First-principles data

| crystal | symmetry | case | experiment | functional | result |
|---|---|---|---|---|---|
| CsSrBi | P4/nmm | at 3 GPa | - | PBEsol+D3(BJ) | electron effective mass m* 0.17 mₑ |
| potassium yttrium selenide KYSe2 | No. 166 | - | - | r2SCAN+rVV10 | number of electrons in occupied 3p states per K atom 6.0; potassium 3p band centre (filled states only, valence band top at zero) -13.13 eV; number of electrons in occupied 4d states per Y atom 1.7; number of electrons in occupied 4p states per Se atom 4.9; selenium 4p band centre (filled states only, valence band top at zero) -1.55 eV |
| calcium niobium germanide Ca2Nb3Ge4 | No. 62 | - | - | r2SCAN meta-GGA | K_0 107 GPa |
| YInSe3 | P3m1 | sheet, 1 layer | - | rVV10 | energy of cleavage 0.4 J/m^2 |
| Ba1 Cu2 O8 P2 | No. 2 | - | - | r2SCAN+U | ΔE_f -2.3 eV atom⁻¹ |
| manganese tantalum germanide Mn2TaGe | No. 139 | - | - | r2SCAN meta-GGA | imaginary part of the interband dielectric function at 0.5 eV 62; imaginary part of the interband dielectric function at 0.75 eV 46; imaginary part of the interband dielectric function at 1 eV 38; imaginary part of the interband dielectric function at 1.25 eV 38; imaginary part of the interband dielectric function at 1.5 eV 37; imaginary part of the interband dielectric function at 2 eV 26 |
| F6 Ni1 Sb1 | No. 148 | under 3 GPa | - | BLYP+SOC | D(E) averaged from about 0.2 eV below to about 0.2 eV above E_F 0.293 states/eV per atom; maximum spin magnetic moment on a single atom 1.483 μ_B; magnitude of the largest atomic orbital magnetic moment 0.125 μ_B |
| K3H2F | Immm | - | - | HSE06 hybrid DFT | K_0 19 GPa |
| potassium lithium telluride KLiTe | No. 129 | T = 300 K | - | r2SCAN+rVV10 | lattice thermal conductivity 2.8 W/(m·K); isotopically pure κ_ph 2.9 W/(m·K); lattice thermal conductivity at a grain size of 100 nm 2.1 W/(m·K); phononic thermal diffusivity 2.1 mm²/s; volumetric specific heat at constant volume 1.32 MJ/(m³ K); heat-capacity-weighted anharmonic phonon linewidth as a percentage of frequency 1.9 |
| silver fluoride Ag3F4 | No. 122 | - | - | r2SCAN and HSE06 | frequency ω of the strongest infrared-active mode 238 cm⁻¹; band strength A of the most intense IR absorption 423 km/mol; summed IR intensity ΣI_IR 1198 km/mol; maximum polar LO phonon wavenumber 380 cm⁻¹ |
| vanadium gold germanide V2AuGe | No. 1 | - | - | r2SCAN meta-GGA | maximum atomic magnetic moment μ_max 1.65 μ_B; saturation magnetic polarisation J_s 0.00 T; Fermi-level spin polarization magnitude 3 % |
| Ga2Al2As2O9 | Pbam | at 600 K | - | r2SCAN meta-GGA | lattice thermal conductivity at a grain size of 100 nm 2.5 W/(m·K); volumetric specific heat at constant volume 3.22 MJ/(m³ K) |
| Nb5Si3/Si(111), with interfacial H | - | - | - | r2SCAN meta-GGA | areal energy density of the interface 1.19 J/m^2 |
| yttrium calcium oxyborate (Ca4YO(BO3)3) | No. 8 | hole-type charge carriers | - | r2SCAN + spin-orbit coupling | Seebeck coefficient S at T = 600 K and doping concentration 1e+18 cm⁻³ 757 μV K⁻¹; Seebeck coefficient S at T = 600 K and doping concentration 1e+19 cm⁻³ 559 μV K⁻¹; Seebeck coefficient S at T = 600 K and doping concentration 1e+20 cm⁻³ 361 μV K⁻¹; Seebeck coefficient S at T = 600 K and doping concentration 1e+21 cm⁻³ 165 μV K⁻¹ |
| strontium gadolinium palladium oxide SrGd2PdO5 | No. 127 | - | - | r2SCAN meta-GGA | number of electrons in occupied 5d states per Gd atom 1.3; gadolinium 5d band centre (filled states only, valence band top at zero) -3.11 eV; number of electrons in occupied 4f states per Gd atom 7.1; gadolinium 4f band centre (filled states only, valence band top at zero) -2.95 eV; number of electrons in occupied 4d states per Pd atom 8.5; palladium 4d band centre (filled states only, valence band top at zero) -2.43 eV |
| potassium cadmium tin chloride K2CdSnCl6 | No. 146 | - | - | PET-OMAD-S (machine-learned potential) | lowest zone-centre optic mode frequency (negative when imaginary) 48.52 cm⁻¹ |
| lanthanum nickel iridium arsenide LaNiIrAs2 | No. 129 | - | - | r2SCAN meta-GGA | number of electrons in occupied 5d states per La atom 2.2; barycentre of the filled part of the La 5d band referenced to the Fermi energy -2.86 eV; number of electrons in occupied 4f states per La atom 0.2; barycentre of the filled part of the La 4f band referenced to the Fermi energy -1.79 eV; number of electrons in occupied 3d states per Ni atom 8.9; barycentre of the filled part of the Ni 3d band referenced to the Fermi energy -1.62 eV |
| palladium copper telluride Pd12Cu6Te | No. 148 | - | - | r2SCAN meta-GGA | DOS(E_F) (with SOC) 0.68 per eV per atom |
| HgZn2Be3Te6 | Pmc21 | - | - | r2SCAN meta-GGA | magnetic moment 0.0 μB/atom |
| Nb1 S1 Se5 Ti2 | No. 156 | +1% (0001) biaxial strain | - | MS-PBEl | calculated band gap 0.0 eV |
| C10H17NO3S | No. 2 | - | - | HSE06 hybrid DFT | calculated band gap 5.2 eV |
| hafnium vanadium sulfide HfV4S8 | No. 194 | - | - | r2SCAN meta-GGA | single-axis rms displacement u_rms (Hf, 298 K) 0.075 angstrom; single-axis rms displacement u_rms (V, 298 K) 0.068 angstrom; single-axis rms displacement u_rms (S, 298 K) 0.076 angstrom |
| Cd1 Cu2 Se3 Si1 Te1 | No. 8 | - | - | r2SCAN shifted to the HSE06 gap | zero-frequency electronic refractive index 2.84; electronic part of the relative permittivity (ε_el) 8.08; refractive index at 589 nm 3.17; birefringence in the long-wavelength limit 0.090; optical anisotropy Δn (589 nm) 0.119; threshold energy for direct absorption of 1 per micrometer 1.44 eV |
| yttrium oxyorthogermanate (Y2GeO5) | No. 15 | hole-type charge carriers | - | HSE06 + spin-orbit coupling | maximum S²σ/τ at 300 K 11 ×10¹⁰ W/(m K² s); maximum S²σ/τ at 600 K 11 ×10¹⁰ W/(m K² s) |
| titanium palladium antimonide TiPd5Sb | No. 123 | - | - | r2SCAN meta-GGA | basal-plane ρ_e-ph at 300 K 37.28 uOhm cm; phonon contribution to the c-axis resistivity at 300 K 64.91 uOhm cm; dimensionless electron–phonon coupling λ_el-ph 0.184; mean free path of electrons at 300 K 10.37 nm |
| intermetallic LaZn2Ga5 | No. 71 | - | - | r2SCAN meta-GGA | number of electrons in occupied 5d states per La atom 2.2; barycentre of the filled part of the La 5d band referenced to the Fermi energy -2.87 eV; number of electrons in occupied 4f states per La atom 0.2; barycentre of the filled part of the La 4f band referenced to the Fermi energy -1.48 eV; number of electrons in occupied 3d states per Zn atom 9.9; barycentre of the filled part of the Zn 3d band referenced to the Fermi energy -8.25 eV |
| intermetallic BaCa3Pt | No. 107 | - | - | r2SCAN+rVV10 | K_0 21 GPa |
| vanadium boride V5B6 | No. 65 | - | - | r2SCAN meta-GGA | K_0 291 GPa |
| chalcopyrite copper gallium telluride | - | +3% axial strain in the [100] direction | CuGaTe2 (I-42d): hole mass = 0.65 m_e (powder, doped, 300 K, density-of-states mass from measured Seebeck and Hall data) | DFT-LDA | hole effective mass (harmonic mean over directions) 0.087 mₑ; strain energy 3.770 meV atom⁻¹; uniaxial tensile stress (negative in compression) 1.599 GPa |
| strontium cadmium arsenide Sr2CdAs2 | No. 36 | - | - | HSE06 + spin-orbit coupling | S_a (undoped, 600 K) -256 μV K⁻¹; S_a (undoped, 900 K) -209 μV K⁻¹; thermoelectric power of the undoped crystal parallel to the b axis at 600 K -720 μV K⁻¹; thermoelectric power of the undoped crystal parallel to the b axis at 900 K -492 μV K⁻¹; intrinsic Seebeck coefficient along the c axis at 600 K -876 μV K⁻¹; intrinsic Seebeck coefficient along the c axis at 900 K -584 μV K⁻¹ |
| tungsten germanide W4Ge3 | No. 139 | - | - | r2SCAN meta-GGA | average volume per atom 15 Å^3/atom |
| HfCu4Al3 | P4/mmm | on the lattice of HfIr4Al3 | - | r2SCAN meta-GGA | calculated band gap 0.0 eV |